Computed values

formula & symmetry & case & expt. & method & volume [Å³ per atom] \\
\hline
BiGeSbO$_{6}$ & #163 & - & - & r2SCAN meta-GGA & 13 \\
vanadium tungsten germanide VWGe$_{4}$ & #12 & - & - & r2SCAN meta-GGA & 15 \\
barium copper titanium hydride BaCuTiH$_{6}$ & #216 & +1% uniaxial strain along [111] & - & PET-OMat-S (machine-learned potential) & 13 \\
europium gold antimonide EuAuSb & #194 & - & volume = 26.70 Å³/atom (diffraction) & r²SCAN0 & 27 \\
La2Ni4InSi3 & P-4m2 & - & - & r2SCAN meta-GGA & 17 \\
CsCl-type LiPd & - & +2% biaxial strain in the (111) plane & unstrained LiPd (Pm-3m): volume = 13.19 Å³/atom (diffraction) & HSE06 hybrid DFT & 14 \\
C$_{3}$H$_{6}$N$_{8}$ & #2 & -1% biaxial strain in the (001) plane & unstrained C3H6N8 (P-1): volume = 8.57 Å³/atom (150 K, diffraction) & PET-OMat-S+D3(BJ) (machine-learned potential) & 9 \\
manganese chromium oxide Mn$_{6}$CrO$_{7}$ & #131 & - & - & r²SCAN+U & 13 \\
Be$_{2}$Zn$_{3}$Se$_{3}$Te$_{2}$ & #160 & - & - & HSE06 hybrid DFT & 23 \\
Ta3V4 & I4/mmm & - & - & r2SCAN meta-GGA & 15 \\
iron silicide FeSi$_{2}$ & #123 & - & volume = 12.88 Å³/atom (diffraction) & HSE06 hybrid DFT & 12 \\
Sr$_{3}$La intermetallic & #194 & - & - & r2SCAN meta-GGA & 51 \\